compound & symmetry & method & remark & result & experimental value \\
\hline
In2 N4 Sc1 Y1 & I$\bar{4}$m2, tetragonal & MACE-MPA-0 (machine-learned potential) & - & frequency of the lowest Γ-point optical mode (negative values denote imaginary frequencies) 122.5 cm-1 & - \\
Au1 Sn1 Y1 & P6$_{3}$mc, hexagonal & PBE & doubtful & electronic DOS in a window of about ±0.4 eV centered on the Fermi energy 0.182 states/eV per atom & - \\
Pb1 S3 Ti1 & P4mm, tetragonal & PBEsol & - & Hill-averaged shear modulus G$_{H}$ 13.53 GPa; Young's modulus E in the Hill approximation 35.73 GPa; elastic constant C$_{11}$ 82.44 GPa; elastic constant C$_{12}$ 47.10 GPa; elastic constant C$_{13}$ 29.16 GPa; elastic constant C$_{33}$ 23.22 GPa & - \\
H6 K1 Na1 Ni1 & F$\bar{4}$3m, cubic & PBE & - & formation energy from the elements -0.17 eV/atom & - \\
Ga1 In2 & Fm$\bar{3}$m, cubic & PET-OMat-S (machine-learned potential) & - & volume 27.1 A^3/atom & - \\
Al2 As3 Ga1 & I$\bar{4}$m2, tetragonal & PBEsol & - & frequency of the lowest Γ-point optical mode (negative values denote imaginary frequencies) 78.12 cm-1; κ$_{l}$,avg (300 K) 35.91 W/m-K; κ$_{ph}$(300 K) perpendicular to the c axis 39.94 W/m-K; Tr(κ$_{L}$)/3 at 300 K with zero isotopic mass variance 36.25 W/m-K & - \\
Ba1 Tl3 & P6$_{3}$/mmc, hexagonal & r2SCAN & - & electrical resistivity at 300 K 62.3 uOhm cm & - \\
Cu3Au-type PtCu$_{3}$ & - & PBEsol & - & electronic DOS in a window of about ±0.2 eV centered on the Fermi energy 0.474 states/eV per atom; mean carrier speed at the Fermi energy 5.085 10⁵ m/s; directionally averaged bare plasma frequency 6.623 eV; orientation-averaged ρλ product 8.558 10⁻¹⁶ Ω m² & - \\
Ac1 S3 Sc1 & Pnma, orthorhombic & r2SCAN & - & mass per unit volume 5.35 g/cm³; cohesion energy 5.68 eV/atom & - \\
Se1 Sn1 & Cmc2$_{1}$, orthorhombic & HSE06 & - & calculated E$_{gap}$ 0.59 eV & Se1 Sn1 (orthorhombic (GeS-type, Pnma)): band gap 0.99 eV (single crystal, 20 K, x-polarised optical absorption) \\
Cs1 I6 K1 Pd1 & F$\bar{4}$3m, cubic & r2SCAN with spin-orbit coupling & - & r2SCAN+SOC band gap 0.19 eV & - \\
portlandite Ca(OH)$_{2}$ & - & r2SCAN+rVV10 & - & mass per unit volume 2.34 g/cm³; cohesion energy 4.57 eV/atom & density 2.3 g/cm³ (298 K), cohesive energy 2097.9 kJ/mol (298 K, enthalpy of atomisation at 298.15 K) \\
Ti7Fe9Si2 & R-3m & PBE & - & formation energy from the elements -0.46 eV/atom & - \\
As1 Pd1 Pu1 & P6$_{3}$/mmc, hexagonal & r2SCAN & - & net magnetization 0.00 Bohr magnetons per atom & - \\
As6 Ga5 In1 & Cm, monoclinic & GFN1-xTB (tight binding) & - & volume 24.2 A^3/atom & - \\
H1 Pt4 Rh1 Ru2 & I4/mmm, tetragonal & r2SCAN, from the optical spectrum & - & free-carrier plasma frequency ω$_{p}$ 6.35 eV & - \\